DFT results

HSE gives PdAlCrO6 (P42nm) a computed least direct gap of 0.90 eV.

HSE predicts that Ag2In2SeS3 (#5) has a computed least direct gap of 1.35 eV.

r2SCAN+rVV10 gives BaMnSe3 (#15) a computed least direct gap of 0.17 eV.

r²SCAN gives tetragonal scheelite bismuth vanadate (#88) a computed least direct gap of 2.49 eV.

HSE gives InAl3Sb4 (P-43m) a computed least direct gap of 1.51 eV, a computed band gap with spin-orbit coupling of 1.27 eV and a computed least direct gap with spin-orbit coupling of 1.27 eV.

HSE gives Ca2MgPoO6 (#14) a computed least direct gap of 3.47 eV, a computed band gap with spin-orbit coupling of 3.32 eV and a computed least direct gap with spin-orbit coupling of 3.50 eV.

HSE gives Rb2SrI2Cl2 (I4/mmm) a computed least direct gap of 4.95 eV, a computed band gap with spin-orbit coupling of 4.62 eV and a computed least direct gap with spin-orbit coupling of 4.62 eV.

HSE gives YAgSeS (R-3m) a computed least direct gap of 2.53 eV and a computed band gap with spin-orbit coupling of 2.40 eV.

HSE gives HoCrO4 (holmium chromate) (#98) (remark: 4f levels left out) a computed least direct gap of 2.33 eV.

HSE gives NaCe2N3 (#71) a computed least direct gap of 2.46 eV, a computed band gap with spin-orbit coupling of 2.17 eV and a computed least direct gap with spin-orbit coupling of 2.42 eV.

HSE gives RbCrCl3 (#2) a computed least direct gap of 3.34 eV.

GGA-PBEsol gives K4Nb6O17 (tetrapotassium hexaniobate) (#33) a computed least direct gap of 2.88 eV. Experiment gives K4Nb6O17 (Pna21) a band gap of 3.4 eV (layered structure).

r2SCAN+U+rVV10 gives Mg2HfSnO6 (#146) a computed least direct gap of 4.74 eV.

HSE predicts that LiUBrF4 (#12) has a computed least direct gap of 3.25 eV.

HSE predicts that SbI3Br2Cl6 (#2) has a computed least direct gap of 2.11 eV, a computed band gap with spin-orbit coupling of 2.02 eV and a computed least direct gap with spin-orbit coupling of 2.04 eV.

HSE predicts that Cs7Ni4F15 (#14) has a computed least direct gap of 6.21 eV.

HSEsol gives RbCuMg3Te4 (#12) a computed least direct gap of 2.72 eV and a density of 3.93 g/cm³.

HSE06+D3 predicts that Be3Te8SeO16F12 (#6) has a computed least direct gap of 5.24 eV and a density of 4.71 g/cm³.

HSE predicts that SiSe (silicon monoselenide) (#36) has a computed least direct gap of 1.13 eV and a computed band gap with spin-orbit coupling of 1.01 eV.

HSE predicts that V3TeI4Br3 (#1) has a computed least direct gap of 1.58 eV and a computed band gap with spin-orbit coupling of 1.32 eV.

HSE gives Rb3TeF (Pm-3m) a computed least direct gap of 3.15 eV.

r2SCAN+U gives Na3CrO4 (#62) a computed least direct gap of 0.66 eV.

r2SCANh predicts that hexagonal perovskite Ba5Nb4O15 has a computed least direct gap of 4.07 eV, a computed band gap with spin-orbit coupling of 4.03 eV, a density of 6.28 g/cm³ and an energy above competing phases of -43 meV/atom. In the lab, Ba5Nb4O15 (P-3m1) shows a smallest direct gap of 3.9 eV (powder, diffuse reflectance) and a band gap of 3.59 eV (powder, UV-vis diffuse reflectance).

HSE predicts that BSe (boron monoselenide) (#194) has a computed least direct gap of 3.65 eV and a computed band gap with spin-orbit coupling of 2.34 eV.

HSE gives ScV(PO4)2 (C2/m) a computed least direct gap of 3.47 eV.

HSE predicts that CuMgSi4O10 (P4/ncc) has a computed least direct gap of 5.02 eV.

HSE predicts that C16H12CdN10S2 (P-1) has a computed least direct gap of 4.17 eV and a computed band gap with spin-orbit coupling of 4.15 eV.

HSE predicts that MgInAlS4 (#91) has a computed least direct gap of 2.75 eV.

HSE gives delafossite copper indium oxide (#166) a computed least direct gap of 2.64 eV and a computed band gap with spin-orbit coupling of 1.68 eV.

HSE predicts that Cr2S3 (chromium(III) sulfide) (#167) has a computed least direct gap of 1.59 eV. When Cr2S3 (R-3) is measured, the band gap is 0.98 eV (powder, UV-Vis absorption).

HSE gives Na2TlCrBr6 (#146) a computed least direct gap of 2.55 eV and a computed band gap with spin-orbit coupling of 2.37 eV.

HSE predicts that Rb3LaSm2Te6 (C2/m) (remark: 4f levels left out) has a computed least direct gap of 2.54 eV.